Calculated properties

PSSc (No. 62) by r²SCAN → lightness in the CIE L*a*b* color space 70, color coordinate a* -1, color parameter b* -4, chroma C* 4
Mg3Zr2TaZn3Sn3 (P-1), P-1 order with 56% unlike pairs by GGA-PBEsol → ΔE<sub>f</sub> -0.20 eV/atom
AlO<sub>4</sub>P (No. 82) by r²SCAN+rVV10 → bulk modulus 22 GPa [expt.: AlO4P (berlinite, P3121): bulk modulus 29.3 GPa (298 K, adiabatic, constant electric field)]
Cd (10-10)/cubic CsPbBr<sub>3</sub> (110) by r²SCAN+rVV10 → d<sub>min</sub> (film–substrate) 3.10 Å
Mg6CoO8 (Fm-3m) by r²SCAN+U (remark: without LO-TO splitting) → ω<sub>max</sub>(Γ) 590 cm⁻¹
Al<sub>2</sub>Se<sub>3</sub> (No. 44), at T = 600 K by r²SCAN+rVV10 → frequency ω at which the normalized cumulative κ<sub>L</sub> reaches 50% 55 cm⁻¹, frequency ω at which the normalized cumulative κ<sub>L</sub> reaches 90% 122 cm⁻¹
GaGeMn (No. 129), double counting: fixed, bands: r2scan, kelvin: 300 by r²SCAN+DMFT at 300 K with a fixed double counting → spectral weight on magnetic ions normalised to the total at the poorer edge of the DMFT energy gap, assigned 0 if there is no gap or a broad band sets it 0.00 %
zinc-blende AsIn (No. 216) by r²SCANh (remark: without LO-TO splitting) → ω<sub>max</sub>(Γ) 214 cm⁻¹ [expt.: highest zone-centre phonon 216.3 cm⁻¹ (Raman line scan)]